Simulation summary

Ba2SeF2 [I4/mmm] by r2SCAN+rVV10 → me* 0.92 mₑ
Tl2GeO3 [Cmc21] by r2SCAN → non-SOC r2SCAN band gap 2.79 eV
MgMn(OH)2Cl2 [P3m1] by r2SCAN+U+rVV10 → enthalpy of formation -1.80 eV/atom
C6H14N2O9 [C2/c] by HSE06 → calculated band gap 5.12 eV
HgSnS [Cmcm] by HSE06 → calculated band gap 0.00 eV
CsTmSiS4 [P212121], (011) surface by r2SCAN → surface energy 0.28 J m-2
Lu2NiO5 [C2/c] by r2SCAN+U → enthalpy of formation -2.67 eV/atom
Rb2PtAs2S6 [P-3] by r2SCAN+rVV10 shifted to the HSE06 gap → calculated onset–gap separation (E_onset − E_gap) 0.55 eV, direct absorption edge (α = 10 μm⁻¹) 2.39 eV, direct absorption coefficient at 589 nm 0.00 per μm, limiting efficiency of a 0.5-micrometre-thick solar cell based on the direct absorption spectrum 13.3 %
Al5C3N [P63/mmc], interstitial H by r2SCAN with HSE06 band edges → (+1/−1) CTL above the VBM 1.71 eV, (+1/−1) CTL below the CBM 0.61 eV
Sr2Cu3InSn4 intermetallic [P-4m2] by r2SCAN → volume-normalised absorption cross-section of a small spherical particle in water over 400–700 nm 13 μm²/μm³, volume-normalised absorption cross-section of a small spherical particle in water over 700–1350 nm 6.6 μm²/μm³
Ta14NbAl intermetallic [Cmmm] by r2SCAN → imaginary dielectric function ε2 (interband only) at 3 eV 15, imaginary dielectric function ε2 (interband only) at 5 eV 14
chromium(V) fluoride [P212121] by r2SCAN+U+rVV10 → enthalpy of formation -2.28 eV/atom; vs experiment: CrF5 (Pbcm): formation enthalpy = -1244 kJ/mol (at 298 K, from gas-phase and heterogeneous equilibria)
a-(TiO2)0.693(Al2O3)0.307 by r2SCAN+rVV10 (remark: a learned potential made the glass; this method failed its lab check; its conductivities tend to be low) → Allen–Feldman (AF) thermal conductivity at room temperature 1.32 W/(m K), thermal diffusivity at room temperature 0.504 mm²/s
BaNbAsO6 [P312] by r2SCAN → electron DOS mass mde 0.95 mₑ, effective density of states in the conduction band at room temperature 2.3e+19 per cm³, energy distance from the lowest conduction band to the next 1.79 eV, hole effective mass mh* 2.0 mₑ, DOS effective mass m*_DOS (holes) 1.8 mₑ, 300 K effective density of valence-band states NV 6.3e+19 per cm³
palladium bismuth arsenide (PdBiAs2) [C2/m] by r2SCAN → elastic constant C11 215 GPa, elastic constant C12 36.6 GPa, elastic constant C13 48.8 GPa, elastic constant C22 126 GPa, elastic constant C23 63.4 GPa, elastic constant C33 89.5 GPa
YRuAu intermetallic [Imma] by PET-OMat-S (machine-learned potential) → Hill-averaged shear modulus GH 53.30 GPa, Young's modulus E in the Hill approximation 140.6 GPa, polycrystalline Poisson's ratio ν (Hill average) 0.319, longitudinal wave speed cL in a polycrystal 4.255 km/s, transverse elastic wave velocity in the polycrystal 2.193 km/s, ΘD (elastic) 272.4 K
cubic perovskite barium cerium oxide by r2SCAN → volume 17.6 Å³ per atom; vs experiment: BaCeO3 (Pnma): volume = 17.01 Å³/atom (diffraction)
Ba2NiPtRu2Ge4 [P-4m2], +1.5% biaxial strain in the (001) plane by r2SCAN → average DOS within approximately ±0.2 eV of the Fermi level 0.375 states/eV per atom, average in-plane normal stress (+ tensile, − compressive) 1.812 GPa
strontium tin selenide (Sr3SnSe4) [P4/mmm] by r2SCAN+rVV10 → electron DOS mass mde 0.63 mₑ, effective density of states in the conduction band at room temperature 1.3e+19 per cm³, energy distance from the lowest conduction band to the next 0.77 eV, hole effective mass mh* 0.16 mₑ, DOS effective mass m*_DOS (holes) 0.62 mₑ, 300 K effective density of valence-band states NV 1.2e+19 per cm³
dicesium uranyl tetrabromide [P21/c] by r2SCAN+SOC (remark: The holes are so heavy that they may hop rather than move in bands, which the calculation assumes) → S (undoped, second-best conducting axis, 900 K) 1026 μV/K, thermopower S at 900 K (undoped, direction of third-highest electrical conductivity) 1042 μV/K
rubidium copper sulfide (RbCuS) [Cmcm] by r2SCAN+rVV10 → crystallographic density Dx 3.43 g cm⁻³, energy above the convex hull of competing phases -13 meV atom⁻¹, cohesive energy Ec 3.54 eV/atom
Pt2Al intermetallic [Pnma] by r2SCAN → L* 80, a* (CIELAB colour) 0.00, color parameter b* 4, CIELAB chroma C* 4
Sc2Te5O13 [P-1] by r2SCAN+rVV10 → ratio of bulk to shear moduli (K/G) 1.42, speed of longitudinal sound waves 4.38 km/s, transverse elastic wave velocity vt 2.64 km/s, average speed of sound 2.92 km/s, θ_Debye 361 K, glass limit of κ_lat 0.93 W/(m K)
ditin trioxide [R-3], positive charge carriers (holes) by r2SCAN+SOC → thermoelectric power (TEP) at 600 K with doping of 1e+18 per cubic centimetre 543 μV/K, thermoelectric power (TEP) at 600 K with doping of 1e+19 per cubic centimetre 346 μV/K, thermoelectric power (TEP) at 600 K with doping of 1e+20 per cubic centimetre 166 μV/K, thermoelectric power (TEP) at 600 K with doping of 1e+21 per cubic centimetre 75 μV/K